{"formula": "TaMnCoAl", "sg": "No. 216", "case": "+2.4% biaxial strain in the (110) plane", "xc": "GGA-PBEsol", "mean atomic volume [Å³ per atom]": 13.1}
{"formula": "Zr₂Cr₄Fe₃C₃", "sg": "No. 15", "xc": "r²SCAN", "average partial charge on zirconium by Bader partitioning [e]": 1.71, "average partial charge on chromium by Bader partitioning [e]": 0.78, "average partial charge on iron by Bader partitioning [e]": -0.54, "average partial charge on carbon by Bader partitioning [e]": -1.64}
{"formula": "MgCoO(PO₄)", "sg": "No. 2", "xc": "r2SCAN+U", "CBM effective mass [mₑ]": 6.50}
{"formula": "InP(111)B [F4̄3m]/RuGa₂(001) [Fddd] junction", "xc": "r2SCAN+rVV10 with HSE06 band edges", "barrier height for holes going from InP to RuGa₂ [eV]": -0.76, "barrier height for electrons going from RuGa₂ to InP [eV]": 0.04}
{"formula": "Ag₂GaBO₄", "sg": "No. 82", "case": "Mg_Ga defect, in equilibrium with the phases into which the crystal would decompose", "xc": "r2SCAN with HSE06 band edges", "remark": "further charges may be stable", "defect formation energy of the -1 charge state for E_F at the valence band edge [eV]": 1.74}
{"formula": "Cs₂SnGeI₆", "sg": "No. 225", "xc": "r2SCAN+rVV10", "VB1–VB2 splitting [eV]": 1.69}
{"formula": "CsNO3", "sg": "P31", "xc": "LDA", "unit-cell edge length a [angstrom]": 10.461, "unit-cell parameter c [angstrom]": 7.413, "observed": "a = 10.902, c = 7.74 Å (diffraction)"}
{"formula": "LiSrAsS3", "sg": "P21/c", "xc": "r²SCAN", "minimum arsenic–sulfur bond distance d_min [angstrom]": 2.25, "minimum lithium–sulfur bond distance d_min [angstrom]": 2.50, "minimum strontium–sulfur bond distance d_min [angstrom]": 2.97}
{"formula": "NiPd5Au2", "sg": "Pbam", "xc": "r²SCAN", "net magnetic moment μ [Bohr magnetons per atom]": 0.24}
{"formula": "Cu₃VSe₂S₂", "sg": "No. 35", "xc": "r2SCAN shifted to the HSE06 gap", "computed excess of the optical onset over the energy gap [eV]": 0.56, "direct absorption onset at α = 10 μm⁻¹ [eV]": 2.50, "direct absorption coefficient at 589 nm [per μm]": 0.00, "ideal solar cell efficiency for a 0.5 μm thick absorber with direct absorption only [%]": 11.5}
{"formula": "Fr₃Hg₂Cl₇", "sg": "No. 139", "xc": "r2SCAN+rVV10 shifted to the HSE06 gap", "computed excess of the optical onset over the energy gap [eV]": 1.26, "direct absorption onset at α = 10 μm⁻¹ [eV]": 4.34, "direct absorption coefficient at 589 nm [per μm]": 0.00, "ideal solar cell efficiency for a 0.5 μm thick absorber with direct absorption only [%]": 3.3}
{"formula": "Mg₆Zn₇", "sg": "No. 166", "xc": "r²SCAN", "Drude plasma energy ħΩ_p [eV]": 6.11, "Fermi-surface rms average of v_F [×10⁵ m/s]": 9.46, "resistivity–mean free path product (ρλ) [×10⁻¹⁶ Ω m²]": 12.9, "lowest free-carrier plasma energy [eV]": 5.73, "highest plasma frequency ω_p in any direction [eV]": 6.81, "ρ_0λ along the best axis [×10⁻¹⁶ Ω m²]": 10.8}
{"formula": "Cd₃ZnTe₄", "sg": "No. 215", "case": "Nd_Cd defect, in the growth that favours it most", "xc": "r2SCAN+rVV10 with HSE06 band edges", "defect formation energy of the +1 charge state for E_F at the valence band edge [eV]": 0.42, "defect formation energy of the 0 charge state for E_F at the valence band edge [eV]": 2.12, "defect formation energy of the -1 charge state for E_F at the valence band edge [eV]": 4.35}
{"formula": "Tl3OsBr2Cl6", "sg": "C2/m", "xc": "r2SCAN+rVV10", "CBM effective mass [mₑ]": 3.90}
{"formula": "CaAgP", "sg": "No. 189", "xc": "r2SCAN+SOC", "remark": "The undoped crystal's own electrons and holes change the coefficient by 10 μV/K or more up to 10¹⁸ per cm³ at 300 K, up to 10¹⁹ at 600 K and up to 10¹⁹ at 900 K, and the second set's often at heavier doping and lower temperature too. Those values hang on the gap, and on giving electrons and holes the same relaxation time. r2SCAN usually makes a gap too narrow. HSE06 gives these bands a gap of 0.18 eV", "intrinsic S at T = 300 K (DOS scattering model) [μV K⁻¹]": -57, "intrinsic S at T = 600 K (DOS scattering model) [μV K⁻¹]": -44, "intrinsic S at T = 900 K (DOS scattering model) [μV K⁻¹]": -35}
{"formula": "Pb₄CaTe₅", "sg": "No. 139", "xc": "HSE06", "D_calc [g/cm3]": 7.300, "mean nearest-neighbor separation [angstrom]": 3.231, "unit-cell edge length a [angstrom]": 4.593, "unit-cell parameter c [angstrom]": 32.50, "mean distance between the lead site and the 6 closest atoms [angstrom]": 3.252}
{"formula": "Ti₃Cu₄Sn₂", "sg": "No. 189", "xc": "r²SCAN", "Fermi-level density of states g(E_F) in the presence of SOC [per eV per atom]": 0.59}
{"formula": "Na₂MgPaS₄", "sg": "No. 10", "xc": "r²SCAN", "distance to the convex hull [meV per atom]": 36, "cohesive energy [eV atom⁻¹]": 4.46, "D_calc [g/cm3]": 4.12, "formation energy per atom including spin-orbit coupling [eV atom⁻¹]": -1.706}
{"formula": "GeIrS", "sg": "No. 14", "xc": "r²SCAN", "B_0 [GPa]": 157}
{"formula": "Tc2C", "sg": "P63/mmc", "xc": "r²SCAN", "mean Bader basin volume V_Bader of Tc [Å^3]": 12.7, "mean Bader basin volume V_Bader of C [Å^3]": 8.3}
{"formula": "Au₄Zn₃In", "sg": "No. 123", "case": "neutral Zn_Au defect, 32-atom cell, from the pure elements", "xc": "r2SCAN+SOC", "remark": "doubtful: it includes the strain energy of another functional's geometry", "defect formation enthalpy ΔH_f [eV]": 0.33}
{"formula": "U₂RhCd₈", "sg": "No. 123", "xc": "HISS", "near-Fermi-level density of states (DOS, window half-width ≈ 0.4 eV) [states/eV per atom]": 0.434}
{"formula": "Li₃AgU₃Se₈", "sg": "No. 166", "xc": "r²SCAN", "average partial charge on lithium by Bader partitioning [e]": 0.91, "average partial charge on silver by Bader partitioning [e]": 0.40, "average partial charge on uranium by Bader partitioning [e]": 1.95, "average partial charge on selenium by Bader partitioning [e]": -1.12}
{"formula": "aluminum silicon oxynitride glass (Si/(Al+Si) = 0.35, N/(N+O) = 0.48)", "xc": "r2SCAN+rVV10", "remark": "a learned potential made the glass; this method failed its lab check; its conductivities tend to be low", "AF thermal conductivity at 300 K [W/(m·K)]": 1.42, "300 K thermal diffusivity [mm²/s]": 0.623}